Calculated properties

L12 FeNi₃ by r2SCAN+D3 -> elastic constant C33 307 GPa, elastic constant C44 153 GPa, elastic constant C66 153 GPa [experiment: C44 = 123 GPa (rectangular parallelepiped resonance)]
HfZr2Pd (P4/mmm) by r2SCAN meta-GGA -> ΔEf -0.35 eV atom⁻¹